Calculated properties

* GeSi3 [P3m1]: DFT (PBEsol) Debye temperature derived from elastic moduli 518.4 K
* TiYSi [P4/nmm]: r2SCAN meta-GGA mass per unit volume 4.41 g/cc, E_hull (compound itself excluded from the hull) -36 meV per atom, atomisation energy per atom 5.23 eV atom⁻¹, total DOS at the Fermi energy 0.40 per eV per atom
* TiSb2 [I4/mcm], +1.5% biaxial strain parallel to (001): DFT (PBEsol) (remark: doubtful) phonon-limited basal-plane resistivity at 300 K 59.65 μΩ cm, phonon-limited resistivity along the c axis at 300 K 40.02 μΩ cm, electron-phonon coupling constant λ 0.116, electronic mean free path at T = 300 K 16.23 nm
* Li5Ti3Ge2O20B5 [P2_1/m]: r2SCAN meta-GGA mass per unit volume 3.51 g/cc, E_hull (compound itself excluded from the hull) 74 meV per atom, atomisation energy per atom 5.92 eV atom⁻¹
* BiCsSe2 [P2_1/c]: r²SCAN+rVV10 volume 36 A^3/atom
* CsLiO2 [Cmcm]: r2SCAN meta-GGA volume 21 A^3/atom
* TaSeF3 [Imm2]: r²SCAN+rVV10 mass per unit volume 5.39 g/cc, E_hull (compound itself excluded from the hull) 181 meV per atom, atomisation energy per atom 5.31 eV atom⁻¹
* MnRb2Cl5 [P4/mmm]: r2SCAN meta-GGA largest atom-resolved magnetic moment 3.60 μB, magnetization 0.00 T, magnetic energy difference ΔE = E_other − EFM (lowest-energy other order) -77 meV per magnetic atom
* CrGaSe3 [Pnma]: DFT (PBE) mass per unit volume 4.82 g/cc, E_hull (compound itself excluded from the hull) -22 meV per atom, atomisation energy per atom 3.50 eV atom⁻¹
* InLi [Pm-3m], using the LiAg cell parameters: DFT (PBE) electronic density of states near the Fermi level (within about 0.2 eV) 0.235 states/eV per atom, mean carrier speed at the Fermi energy 13.18 10⁵ m/s, isotropically averaged Drude plasma energy 8.351 eV, mean ρ0 × λ over crystal directions 9.691 10⁻¹⁶ Ω m²
* Ga3PdSr [Cmcm]: r2SCAN meta-GGA solar absorptance αs (flat surface) 38 %, plasmonic figure of merit −ε′/ε″ at 633 nm 0.44, spectral reflectance at 633 nm 64 %, luminous transmittance in daylight (10 nm film) 27 %, difference in reflectivity between polarization directions at a wavelength of 633 nm 8 points, mean imaginary relative permittivity ε″ due to interband transitions in the 800–2500 nm range 42.1
* coloradoite (HgTe): PET-OMAD-S (machine-learned potential) volume 35 A^3/atom [observed: volume 33.85 Å³/atom (diffraction)]
* Co2O2(SO4)·3H2O [C2/c]: r²SCAN+rVV10 mass per unit volume 3.38 g/cc, atomisation energy per atom 4.13 eV atom⁻¹
* TaMo2B2 [P4/mbm]: r2SCAN meta-GGA mass per unit volume 11.13 g/cc, E_hull (compound itself excluded from the hull) 97 meV per atom, atomisation energy per atom 6.82 eV atom⁻¹, total DOS at the Fermi energy 0.48 per eV per atom
* TiSnS2Se2 [P3m1], -1% biaxial strain in the (0001) plane: DFT-LDA theoretical Eg 0.0 eV
* Pt2Si [I4/mmm], +2.25% shear strain between [100] and [001]: SevenNet-l3i5 (machine-learned potential) (remark: doubtful: this method may have relaxed the cell to another structure than the given one) lowest q = 0 optical phonon frequency ν_opt (minus sign if imaginary) 126.1 cm^-1
* Cu3Au-type Ir3Hf: DFT (PBE) (remark: without LO-TO splitting) ω_max(Γ) 170 cm^-1
* Cu3Au-type Rh3Hf, (001) plane strained biaxially by -3.6%, remaining dimensions unchanged: r2SCAN meta-GGA theoretical Eg 0.0 eV [observed: unstrained Rh3Hf (Cu3Au type, Pm-3m): band gap 0 eV (a metal, no gap)]
* InHgMg [P4mm], wavelength: 300, thickness: 10: PBEsol, from the optical spectrum Drude plasma frequency 7.81 eV
* Mg2SrN2 [P-3m1]: DFT (PBEsol) (remark: without LO-TO splitting) ω_max(Γ) 486 cm^-1
* Sn2TiO4 [P4_2/mbc]: r²SCAN+rVV10 mass per unit volume 5.47 g/cc, E_hull (compound itself excluded from the hull) 28 meV per atom, atomisation energy per atom 5.58 eV atom⁻¹
* rock-salt NaBr: HSE06 hybrid DFT theoretical Eg 5.5 eV [observed: band gap 7.5 eV (NaCl structure, approximate value)]
* Sc2Sr3O5I2 [I2_13]: r²SCAN+rVV10 volume 22 A^3/atom
* orthorhombic AgF2, isolated sheet, thickness of 2 layers: PBE+D3(BJ) energy of cleavage 0.5 J/m^2